DFT results

- Ni$_{8}$Zn$_{5}$HgGe$_{2}$ (space group Cmmm), +0.8% biaxial strain in the (001) plane: PBEsol cell volume per atom 12.2 Å3/atom
- PbS$_{2}$ (space group P-3m1): r2SCAN+rVV10 cell volume per atom 24.3 Å3/atom
- Mo$_{3}$SClF$_{23}$ (space group I4mm): optB86b-vdW cell volume per atom 18.2 Å3/atom
- L12 Ni$_{3}$In, +2% uniaxial strain along [110]: r2SCAN cell volume per atom 12.7 Å3/atom
- Li3MgW2Pd18 (space group I4mm): r2SCAN cell volume per atom 14.7 Å3/atom
- Au$_{2}$TeSe$_{2}$ (space group C2/m): r2SCAN+rVV10 cell volume per atom 22.8 Å3/atom
- Cr$_{4}$Sn (space group I4/m): HSEsol+SOC cell volume per atom 12.5 Å3/atom
- Cu2MgGeTe4 (space group I-42m): r2SCAN+rVV10 cell volume per atom 28.0 Å3/atom
- MgNi$_{2}$In (space group P4/mmm): TPSS cell volume per atom 14.4 Å3/atom
- LaCuAl (space group P-6m2): PBEsol cell volume per atom 21.8 Å3/atom
- Sr3Sb2O8 (space group R-3m), -1% biaxial strain in the (0001) plane: r2SCAN cell volume per atom 15.6 Å3/atom
- La2Mg3Pt2Al (space group Cm): r2SCAN cell volume per atom 22.7 Å3/atom
- Ba$_{5}$AlRu$_{2}$O$_{11}$ (space group Pnma): r2SCAN cell volume per atom 15.9 Å3/atom
- B1 YN, +2% uniaxial strain along [001]: PBEsol cell volume per atom 14.5 Å3/atom; vs expt.: unstrained YN (Fm-3m): volume = 14.65 Å³/atom (diffraction)
- CrTiO$_{5}$ (space group Pnma): r2SCAN+U cell volume per atom 13.6 Å3/atom
- TiPtZn2 (space group F-43m): r2SCAN cell volume per atom 14.5 Å3/atom